formula	space group	system	theory	remark	result	measured
Tc2BiLiO6	R-3	-	DFT (r2SCAN)	-	density ρ 7.28 g/cc; formation energy ΔE_cp relative to the most competing phases 71 meV/atom; cohesive energy E_c 4.95 eV per atom	-
Zn5MgO6	Cm	-	DD-r2SCANH with spin-orbit coupling	-	energy by which the lowest direct gap exceeds the band gap with the DD-r2SCANH functional 0.00 eV	-
WVSi4	Cmmm	on the lattice of TaWSi4	LDA (VWN)	-	density of states within about 0.2 eV of the Fermi energy 0.349 states/eV per atom	-
Tl2Ho4O9	C2/m	-	DFT (r2SCAN)	-	density ρ 9.88 g/cc	-
HgSr2S3	C2	-	DFT (r2SCAN)	-	formation energy -1.71 eV per atom	-
WS2–MoS2 alloy (25% MoS2) doped with Ta to 10^20.62 cm⁻³, grown at 1100 °C, anion share 1 and a hydrogen partial pressure of 10^−4 bar, with a post-growth anneal at 675 °C	-	-	r2SCAN	hydrogen from H2 or its compound with the anion, whichever gives it the lower chemical potential	base-10 logarithm of the hole concentration per cm³ 20.62; chemical-potential supersaturation 0.00744 eV	-
RuCo3As12	R-3	-	a learned potential, quasi-harmonic to first order, on a structure that the potential relaxed and DFT didn't	-	MLIP-predicted CLTE at T = 300 K, averaged over the three axes 7.1 ppm/°C; mean linear thermal expansion coefficient from 300 to 1000 K predicted by a machine-learning potential 7.6 ppm/°C; average Grüneisen parameter at 300 K from a machine-learning potential 1.22; MLIP-predicted isochoric thermal pressure coefficient at 300 K 2.62 MPa/K; lattice thermal expansion coefficient (1/a)(da/dT) at 300 K with an ML potential 6.9 ppm/°C; linear thermal expansivity parallel to b at T = 300 K (machine-learned force field) 6.9 ppm/°C	-
ordered Si0.75Sn0.25	P-4m2	+1.6% biaxial strain in the (001) plane, other dimensions held	GFN1-xTB (tight binding)	-	frequency of the lowest Γ-point optical mode (negative values denote imaginary frequencies) 82.81 1/cm	-
CaZnSe2O6	P2_1/c	-	DFT (r2SCAN)	-	maximum phonon frequency ω_max at the Gamma point (no NAC) 787 1/cm; phonon frequency ω of the strongest Raman-active mode with 700 < ω < 1400 cm⁻¹ 762 1/cm; dS/dΩ of the strongest Raman line within 700–1400 cm⁻¹ 501.2 10⁻⁹ per cm and steradian; total Raman dS/dΩ (non-LO modes, 700–1400 cm⁻¹) 528.2 10⁻⁹ per cm and steradian; integrated intensity of the strongest Raman peak between 700 and 1400 cm⁻¹ relative to the whole spectrum 56 %	-
TiPbS3	R3m	+2% uniaxial strain along [11-20]	DFT (LDA)	-	strain energy per atom 2.407 meV/atom; axial stress under uniaxial loading (tensile positive) 1.775 GPa	-
lithium oxide	Fm-3m	-	DFT (LDA)	-	orientationally averaged effective hole mass (harmonic average) 1.327 m₀; arithmetic mean of the Voigt and Reuss shear moduli 79.46 GPa; Hill Young's modulus E_H 186.1 GPa; C11 229.2 GPa; C12 26.71 GPa	Young's modulus 140 GPa (ceramic), C11 216 GPa, C12 21.5 GPa (300 K, inelastic neutron scattering)
YCI	C2/m	sheet, 1 layer	DFT (LDA)	doubtful: it includes the strain energy of another functional's geometry	formation energy -1.07 eV per atom	-
TlH3	Pm-3m	-	DFT (LDA)	-	density of states within about 0.4 eV of the Fermi energy 0.136 states/eV per atom	-
Rb2NiP2	Ibam	-	DFT (r2SCAN)	-	total magnetic moment per atom 0.00 μ_B/atom	-
sodium orthovanadate	P-43m	temperature: 300	DFT (r2SCAN)	-	max. principal κ_L (300 K, BTE, r2SCAN) 6.83 W/(m K); κ_lat along the lowest-conductivity axis (T = 300 K, BTE, r²SCAN) 6.83 W/(m K); κ_ph anisotropy ratio (max/min, 300 K, r2SCAN-BTE) 1.00; direction-averaged phonon thermal conductivity of the isotopically pure crystal at 300 K from the Boltzmann transport equation with r2SCAN 6.83 W/(m K); average phonon linewidth-to-frequency ratio at 300 K from the Boltzmann transport equation with r2SCAN 2.0 %; ratio of coherence conductivity κ_c to total lattice thermal conductivity κ_L at 300 K (BTE with the r2SCAN functional) 5 %	-
Sr2SiSe4	P2_1/m	-	HSEsol	-	computed direct band gap 3.15 eV; density ρ 4.55 g/cc; formation energy ΔE_cp relative to the most competing phases -26 meV/atom	-